ZnTe$_{0.622}$S$_{0.378}$ (F$\bar{4}$3m, cubic), random solid solution by r2SCAN+rVV10 -> mixing energy 47.4 meV/atom, interaction parameter 0.403 eV per shared site, density 5.32 g/cm³, volume above Vegard's law -0.2 %
CaNi$_{4}$O$_{8}$ (R$\bar{3}$m, rhombohedral), oxygen-site boron ($\mathrm{B_{O}}$) (site 1 of 2), 1 in 16 by PBEsol+DMFT -> largest lasting moment of a d shell in the paramagnet 1.864 μB, largest instantaneous moment of a d shell 1.908 μB
Sr$_{3}$MnTi$_{2}$O$_{9}$ (P$\bar{3}$m1, trigonal), at 600 K by r2SCAN+U -> cubic forces at classical thermal displacements percent of harmonic 18, four phonon percent of heat carrying phonons scattering 23, tunnelling percent of conductivity 32
amorphous Zr51Nb49 oxide by r2SCAN meta-GGA (remark: a learned potential made the glass) -> static dielectric constant 23.131
SrY$_{2}$NiO$_{5}$ (P2$_{1}$/c, monoclinic) by PET-OMat, harmonic, on a structure that the potential relaxed and DFT didn't -> lowest optical phonon at Γ (negative if imaginary) by a learned potential 50 cm⁻¹, highest phonon at Γ without the LO shift by a learned potential 604 cm⁻¹, lowest phonon among the waves that double the cell (negative if imaginary) by a learned potential 36 cm⁻¹, most imaginary phonon (negative, or 0 if there is none) by a learned potential 0 cm⁻¹, top of the phonon spectrum by a learned potential 622 cm⁻¹, mean phonon frequency by a learned potential 282 cm⁻¹
La$_{3}$Rh$_{2}$Pt$_{7}$ (C2/m, monoclinic), neutral rhodium vacancy ($\mathrm{V_{Rh}}$), 36-atom cell, from the pure elements by optB88-vdW (remark: doubtful: it includes the strain energy of another functional's geometry) -> formation energy 0.55 eV
Ga$_{2}$At$_{3}$ (I4$_{1}$/amd, tetragonal) by GGA-PBEsol -> elastic constant C11 39.52 GPa, elastic constant C12 26.50 GPa, elastic constant C13 10.86 GPa, elastic constant C33 43.28 GPa, elastic constant C44 -7.75 GPa
Mn$_{4}$ZnGaC$_{2}$ (P$\bar{6}$m2, hexagonal), neutral manganese on the gallium site ($\mathrm{Mn_{Ga}}$), 32-atom cell, from the pure elements by r2SCAN+rVV10 -> formation energy 0.60 eV
PdNiGeSi (Pmc2$_{1}$, orthorhombic) by AM05 -> volume 13.8 Å³/atom
Rb$_{2}$NaScBr$_{6}$ (I4/m, tetragonal), bromine-site sulfur ($\mathrm{S_{Br}}$) (2-fold site), 1 in 30 by PET-OMat-S (machine-learned potential) -> substitution energy 2.07 eV
La2Pd3Ga4Si (P-4m2) by r2SCAN meta-GGA -> resistivity times mean free path along worst axis 38.3 ×10⁻¹⁶ Ω m²
DyCoSn (Pnma, orthorhombic) by r2SCAN meta-GGA -> mean spins with what they induce (Co) 1.34 μB
La3YCo2 (C2/m) by r2SCAN meta-GGA -> mean Bader basin volume (La) 31.7 Å³, mean Bader basin volume (Y) 22.4 Å³, mean Bader basin volume (Co) 27.2 Å³
sphalerite-type cadmium selenide, selenium on the cadmium site ($\mathrm{Se_{Cd}}$), in the growth that favours it most by r2SCAN+rVV10 with HSE06 band edges -> formation energy with Fermi level at valence band top (charge +2) 0.82 eV, formation energy with Fermi level at valence band top (charge +1) 0.94 eV, formation energy with Fermi level at valence band top (charge 0) 1.47 eV, formation energy with Fermi level at valence band top (charge -1) 2.87 eV, formation energy with Fermi level at valence band top (charge -2) 4.38 eV
SrFeOSe (Cmc2$_{1}$, orthorhombic) by r2SCAN meta-GGA -> formation energy -1.83 eV/atom
Hf$_{3}$OsCu$_{2}$ (P$\bar{3}$m1, trigonal) by r2SCAN meta-GGA -> bulk modulus 165 GPa
Ca2Ag2BiSb (Pmc21) by r2SCAN meta-GGA -> energy of mixing from CaAgSb and CaAgBi in the Pnma structure 1.820 meV/atom
Hf$_{3}$SnS$_{4}$Se$_{4}$ (P3m1, trigonal), sulfur-site antimony ($\mathrm{Sb_{S}}$) (site 2 of 4), 1 in 12 by DFT-LDA (remark: doubtful: it includes the strain energy of another functional's geometry) -> substitution energy 3.00 eV
V$_{12}$Ga$_{3}$P (Pmmm, orthorhombic) by r2SCAN meta-GGA -> field gradient Vzz (P) -1.23 ×10²¹ V/m², field gradient's asymmetry (P) 0.37
YAu (Cmcm, orthorhombic) by r2SCAN meta-GGA -> interband ε2 (3 eV) 4.6, interband ε2 (5 eV) 6.7
La6As3P (Cm), +1% uniaxial strain along [100] by r2SCAN meta-GGA -> calculated band gap 0.00 eV
calcium chloride (R$\bar{3}$m, rhombohedral) by PET-MAD-S 1.6+D3(BJ) (machine-learned potential) -> volume 27.3 Å³/atom; vs measured: CaCl2 (Pnnm): volume = 28.09 Å³/atom (diffraction)
P213 CoSi(100) on P212121 BaSiO3(001) by r2SCAN+rVV10 with HSE06 band edges (remark: this method failed a lab check: a barrier's change between two metals on one substrate) -> electron barrier 2.00 eV, hole barrier 4.46 eV
Zr$_{2}$NiAs$_{2}$ (P6$_{3}$/mmc, hexagonal) by r2SCAN meta-GGA -> highest phonon energy 42 meV